Compound & Symmetry & Case & Theory & Result & measured \\
\hline
Cr$_3$S$_{12}$Sc$_2$ & C2/m & - & r2SCAN & maximum magnetic moment on an individual atom 2.81 Bohr magnetons; magnetisation μ$_{0M}$ 0.00 T; FM stabilisation energy against the most favourable competing order -3 meV per magnetic atom & - \\
F$_6$PbPt & R$\bar{3}$m & p-type conduction & HSE06 + spin-orbit coupling & Seebeck coefficient S at T = 600 K and doping concentration 1e+18 cm⁻³ 776 μV K⁻¹; Seebeck coefficient S at T = 600 K and doping concentration 1e+19 cm⁻³ 578 μV K⁻¹; Seebeck coefficient S at T = 600 K and doping concentration 1e+20 cm⁻³ 379 μV K⁻¹; Seebeck coefficient S at T = 600 K and doping concentration 1e+21 cm⁻³ 178 μV K⁻¹ & - \\
BaCdFSb & P4/nmm & - & r2SCAN+rVV10 & volume 25.5 Å^3/atom & volume = 25.53 Å³/atom (200 K, diffraction) \\
α-gallium oxyhydroxide & - & - & HSE06+D3 & calculated minimum direct band gap 5.67 eV; calculated band gap with SOC 5.67 eV; mass per unit volume 5.31 g/cm3; energy above the lowest-energy combination of other phases -15 meV per atom & density = 5.23 g/cm³ (orthorhombic, 298 K); GaO(OH) (Pnma): band gap = 5.27 eV (film), band gap = 4.9 eV (nanostructure, UV-vis absorption) \\
SrNb2O6 & P21/c & - & r2SCAN & frequency of the highest phonon mode 889 cm^-1; mean phonon frequency 358 cm^-1; Debye temperature from the first moment of the phonon density of states 688 K; largest gap in the vibrational density of states (VDOS) 42 cm^-1; zero-point energy correction 66.7 meV per atom; heat capacity per unit mass at constant volume and 298 K 0.465 J/(g K) & - \\
Ru$_5$Ta & P$\bar{6}$2m & - & r2SCAN & mass per unit volume 13.38 g/cm3; energy above the lowest-energy combination of other phases 75 meV per atom; atomisation energy per atom 6.68 eV atom⁻¹; D(E$_F$) 1.07 per eV per atom & - \\
As$_4$Be$_2$GeSi & I$\bar{4}$ & - & r2SCAN with HSE06 band edges & p-type Fermi-level pinning energy relative to the valence band maximum -0.41 eV; n-type pinning energy below the conduction band minimum -0.03 eV & - \\
Pb3ZnSnTe5 & R3m & on the lattice of Pb3CdSnTe5 & PBEsol & calculated E$_g$ 0.00 eV & - \\
Al$_4$BaPd$_2$Sr & Amm2 & - & PBEsol & density of states within about 0.2 eV of the Fermi energy 0.455 states/eV per atom; Hill-averaged shear modulus G$_H$ 31.22 GPa; Young's modulus (Voigt–Reuss–Hill average) 78.78 GPa; Hill-averaged Poisson ratio 0.262; longitudinal wave speed c$_L$ in a polycrystal 4.412 km/s; v$_t$ (polycrystal) 2.506 km/s & - \\
FeMg$_3$Pt$_{12}$ & P4/mmm & - & r2SCAN & elastic constant C$_{11}$ 297 GPa; elastic constant C$_{12}$ 172 GPa; elastic constant C$_{13}$ 175 GPa; elastic constant C$_{33}$ 296 GPa; elastic constant C$_{44}$ 113 GPa; elastic constant C$_{66}$ 112 GPa & - \\
MoSe$_8$W$_3$ & P$\bar{6}$m2 & - & optB86b-vdW & formation energy -0.58 eV atom⁻¹ & - \\
AlMo$_2$Nb & Ama2 & - & PBEsol & density of states within about 0.2 eV of the Fermi energy 0.674 states/eV per atom; Hill-averaged shear modulus G$_H$ 112.6 GPa; Young's modulus (Voigt–Reuss–Hill average) 287.8 GPa; Hill-averaged Poisson ratio 0.278; longitudinal wave speed c$_L$ in a polycrystal 6.636 km/s; v$_t$ (polycrystal) 3.679 km/s & - \\